r²SCAN run on GaZrF7 (Pnma) finished: volume = 12.2 Å³ per atom
r²SCAN run on FePd8Al2 (Immm, no. 71) finished: volume = 14.8 Å³ per atom
PBEsol run on LiAlSnPbO6 (R3, no. 146) finished: volume = 11.1 Å³ per atom
r²SCAN+rVV10 run on Cs2AgPmI6 (P-3m1, no. 164) finished: volume = 42.7 Å³ per atom
r²SCAN run on Bi0.125La0.875VO4 (I4_1/amd, no. 141), statistically disordered mixed crystal finished: volume = 15.1 Å³ per atom
MACE-MPA-0 (machine-learned potential) run on CsInBiH (P3m1, no. 156), biaxial ε_∥ = -2%, (0001) plane finished: volume = 33.5 Å³ per atom
PBEsol run on Mo6Al7 (R-3m), -2% uniaxial strain along [0001] finished: volume = 14.5 Å³ per atom
r²SCAN-L run on VNiGa2 (P4/mmm) finished: volume = 12.9 Å³ per atom
PBEsol run on Rh2Al2Sn (P-3m1, no. 164) finished: volume = 16.6 Å³ per atom
r²SCAN run on La3Rh2In3Ge (P-62m) finished: volume = 24.2 Å³ per atom
PET-MAD-S 1.6 (machine-learned potential) run on R-Nb2O5 (C2/m) finished: volume = 14.0 Å³ per atom [experimental value: volume 14.64 Å³/atom (diffraction)]
GFN1-xTB (tight binding) run on wurtzite BAs (P6_3mc, no. 186), P = 16 GPa finished: volume = 12.0 Å³ per atom [experimental value: BAs (F-43m) at ambient pressure: volume 13.63 Å³/atom (diffraction)]